{"compound": "UNi₅", "space_group": "F4̄3m", "method": "r2SCAN meta-GGA", "E_above_hull [meV atom⁻¹]": 6, "cohesive energy per atom [eV per atom]": 5.00, "total density of states (TDOS) at E_F [per eV per atom]": 0.60, "bare Sommerfeld coefficient [mJ/(mol K²)]": 8.46, "calculated density [g/cm³]": 11.71, "SOC-corrected formation energy [eV per atom]": -0.258, "experiment": "density 11.3 g/cm³, formation enthalpy -237.2 kJ/mol (295 K, solution calorimetry in liquid aluminium)"}
{"compound": "Sr₃Rh₇Ga₂", "space_group": "R3̄m", "method": "r2SCAN meta-GGA", "E_above_hull [meV atom⁻¹]": 0.0, "cohesive energy per atom [eV per atom]": 4.60, "total density of states (TDOS) at E_F [per eV per atom]": 0.35, "bare Sommerfeld coefficient [mJ/(mol K²)]": 10.1, "calculated density [g/cm³]": 8.53}
{"compound": "Sc₅Ni", "space_group": "C2/m", "method": "r2SCAN meta-GGA", "E_above_hull [meV atom⁻¹]": 65, "cohesive energy per atom [eV per atom]": 4.24, "total density of states (TDOS) at E_F [per eV per atom]": 0.84, "bare Sommerfeld coefficient [mJ/(mol K²)]": 11.94, "calculated density [g/cm³]": 3.60}
{"compound": "Rh₃Zn₄", "space_group": "R3̄", "method": "r2SCAN meta-GGA", "E_above_hull [meV atom⁻¹]": 0.0, "cohesive energy per atom [eV per atom]": 3.62, "total density of states (TDOS) at E_F [per eV per atom]": 0.37, "bare Sommerfeld coefficient [mJ/(mol K²)]": 6.09, "calculated density [g/cm³]": 10.14}